[r2SCAN+rVV10 with HSE06 band edges] trigonal Te (P3121), tellurium self-interstitial (Te_{i}), in the growth that favours it most: formation energy with Fermi level at valence band top (charge +2) = 1.78 eV, formation energy with Fermi level at valence band top (charge +1) = 2.16 eV, formation energy with Fermi level at valence band top (charge 0) = 2.03 eV, formation energy with Fermi level at valence band top (charge -2) = 3.65 eV
[r2SCAN+rVV10] C18H8Cl2F3N5O2 (P-1): mean Bader charge (C) = 0.34 e, mean Bader charge (H) = 0.11 e, mean Bader charge (O) = -0.49 e, mean Bader charge (N) = -0.73 e, mean Bader charge (Cl) = -0.19 e, mean Bader charge (F) = -0.68 e
[DFT-HSE06] Cs2AuH5 (I4mm): theoretical smallest direct gap = 2.280 eV
[DFT-r2SCAN] ZrRhAs (F-43m): rms displacement along one axis at 298 K (Zr) = 0.063 Å, rms displacement along one axis at 298 K (Rh) = 0.067 Å, rms displacement along one axis at 298 K (As) = 0.068 Å
[r2SCAN+rVV10] C8H9BrOS (P-1): distance to the next valence band = 0.59 eV
[r2SCAN+rVV10] SrCaMgSbAs (Cmc21): volume = 28.5 Å³/atom
[r2SCAN+rVV10 with HSE06 band edges] YPSe3S (P-1), selenium monovacancy (V_{Se}), site 2i at 0.12 0.53 0.77, in the growth that favours it most (remark: further charges may be stable): formation energy with Fermi level in mid gap = 1.14 eV
[DFT-r2SCAN] SrGaAl (P4/nmm): absorption of a small sphere in water (400 to 700 nm) = 12 μm²/μm³, absorption of a small sphere in water (700 to 1350 nm) = 3.8 μm²/μm³
[r2SCAN+D3(BJ)] LaSiTe3 (P-31m): electron effective mass = 0.50 m_e
[DFT-r2SCAN] TmRuB2 (Pnma): elastic constant (C11) = 347 GPa, elastic constant (C12) = 84.4 GPa, elastic constant (C13) = 132 GPa, elastic constant (C22) = 402 GPa, elastic constant (C23) = 151 GPa, elastic constant (C33) = 348 GPa
[rSCAN] IrPdCuGa (F-43m), -2% biaxial strain in the (001) plane: volume = 13.4 Å³/atom
[DFT-HSE06] Ca2Ir4GeSi3 (P-4m2): theoretical band gap = 0.00 eV
[DFT-HSE06] BaPdSnSi2 (I4mm): formation energy = -0.53 eV/atom
[r2SCAN+rVV10 with HSE06 band edges] Cu2Al2Te3S (C2), N on Te's site, site 4c at 0.25 0.72 0.76, in the growth that favours it most: formation energy with Fermi level at valence band top (charge 0) = 3.21 eV, formation energy with Fermi level at valence band top (charge -1) = 3.27 eV
[r2SCAN+rVV10] Cs3BP2 (C2/c): hole mass (at 22° from c) = 2.5 m_e, hole mass (along b) = 4.5 m_e, hole mass (at 22° from the normal to the bc plane) = 5.8 m_e
[DFT-r2SCAN] Cu2TiS4 (Imma): colour CIELAB (L*) = 71, colour CIELAB (a*) = 0.00, colour CIELAB (b*) = 12, colour CIELAB (C*) = 12
[DFT-r2SCAN] LuY15O24 (C2): elastic constant (C11) = 243 GPa, elastic constant (C12) = 112 GPa, elastic constant (C13) = 93.7 GPa, elastic constant (C22) = 224 GPa, elastic constant (C23) = 113 GPa, elastic constant (C33) = 244 GPa
[r2SCAN shifted to the HSE06 gap] FeGa2Se2S2 (C2): refractive index at long wavelengths = 2.32, electronic permittivity = 5.37, refractive index at 589 nm = 2.41, birefringence at long wavelengths = 0.038, birefringence at 589 nm = 0.041, Abbe number = 17
[DFT-r2SCAN] La2Zr3O9 (P-1): density = 6.14 g/cm³, energy above competing phases = 29 meV/atom, cohesive energy = 7.35 eV/atom
[r2SCAN+rVV10] Rb2PtAs2S6 (P-3): electron effective mass = 1.10 m_e
[optB88-vdW] HfZrMoIr (F-43m): volume = 17.8 Å³/atom
[DFT (LDA)] FeB (Cmcm), +2.25% shear strain between [100] and [001]: density of states within about 0.2 eV of the Fermi level = 0.815 states/eV per atom, mean Fermi velocity = 2.710 10⁵ m/s, spin polarisation near the Fermi level = -46.49 %, largest spin moment on one atom = 1.396 μB, energy relative to the unstrained cell = 2.855 meV/atom, shear stress = 5.343 GPa [experiment: unstrained FeB (Pnma): ordered moment 1.1 μB (for Fe, 4 K, magnetisation)]
[r2SCAN+rVV10] ZrSe1.939O0.061 (P-3m1), random alloy (remark: The cell didn't keep the structure that is given, since its atoms moved up to 0.9 Å from their sites, so its values are those of a distorted form): formation energy = -1.62 eV/atom
[DFT-r2SCAN] Cd3O2(SO4) (P-1): nearest neighbours (S–O) = 1.48 Å, nearest neighbours (Cd–O) = 2.13 Å
[BEEF-vdW] MoWCoNi2Si4 (C2): volume = 14.3 Å³/atom
[r2SCAN+rVV10] NaLiIn2Cl4 (P1): energy above hull = 63 meV/atom, cohesive energy = 3.17 eV/atom, density = 3.24 g/cm³
[DFT-r2SCAN] BaTb2O4 (Pnma), at 300 K: lattice thermal conductivity within one 100 nm grain (a) = 2.6 W/(m K), lattice thermal conductivity within one 100 nm grain (b) = 6.3 W/(m K), lattice thermal conductivity within one 100 nm grain (c) = 2.3 W/(m K)
[r2SCAN+rVV10] Rb2Li2PaSe4 (C2/m): electron mass (along b) = 2.7 m_e, electron mass (at 2° from c) = 28 m_e
[DFT-r2SCAN] Li3CuP3 (C2/m): states at the Fermi level = 0.18 per eV per atom
[DFT-PBEsol] Mg2GeO4 (Fd-3m): electron effective mass = 0.33 m_e
[r2SCAN+U+rVV10] HgCrSbCl6 (P312): volume = 32.9 Å³/atom
[r2SCAN+rVV10] Eu3AsSe2 (Immm): resistivity times mean free path along worst axis = 43.7 ×10⁻¹⁶ Ω m², spin polarisation of current = 100 %